DFT results

Crystal  Symmetry  System  experimental value  Functional  Remark  Result
VCoSi  P2_1/m, no. 11  -  -  r²SCAN  -  Fermi-level DOS projected onto V 3d orbitals (per eV per V atom) 0.70; Fermi-level DOS projected onto Co 3d orbitals (per eV per Co atom) 0.49; Fermi-level DOS projected onto Si 3p orbitals (per eV per Si atom) 0.061
Pb2MnPaS5  Cmc2_1, no. 36  -  -  r²SCAN  -  magnetic moment per atom 0.11 μB per atom
Cs2PaIBr5  I4mm, no. 107  -  -  r²SCAN+rVV10  -  principal component of the electric field gradient at the cesium site -1.53 ×10²¹ V/m²; Cs-site field-gradient asymmetry parameter 0.06; magnitude of e²qQ/h at the Cs site 0.127 MHz; highest-frequency Cs NQR line 0.027 MHz; principal component of the electric field gradient at the iodine site 7.08 ×10²¹ V/m²; I-site field-gradient asymmetry parameter 0.00
Ta2Nb5  C2/m, no. 12  -  -  r²SCAN+SOC  -  electronic density of states near the Fermi level (within about 0.4 eV) 1.290 states/eV per atom
FrGa(SeO4)2  C2/m, no. 12  -  -  HSE06  -  computed minimum direct band gap 5.10 eV; computed SOC-corrected band gap 5.00 eV; computed smallest direct gap including spin–orbit coupling (SOC) 5.10 eV
stannite-type Cu2CdGeTe4  -  uniaxially strained by +1.6% along [001], zero transverse strain  -  PET-OMat-S+D3(BJ) (machine-learned potential)  without LO-TO splitting  highest optical phonon frequency at Γ 222 1/cm
Mg(0001)/Nb2GaC(0001)  -  -  -  r²SCAN+rVV10  -  ideal work of separation 3.26 J m-2; shortest nearest-neighbour distance across the interface 3.06 Å; work function difference (Mg minus Nb2GaC) -0.885 eV
B2 YMg  Pm-3m  -  formation enthalpy = -25.2 kJ/mol (powder)  BEEF-vdW  -  formation energy -0.11 eV atom⁻¹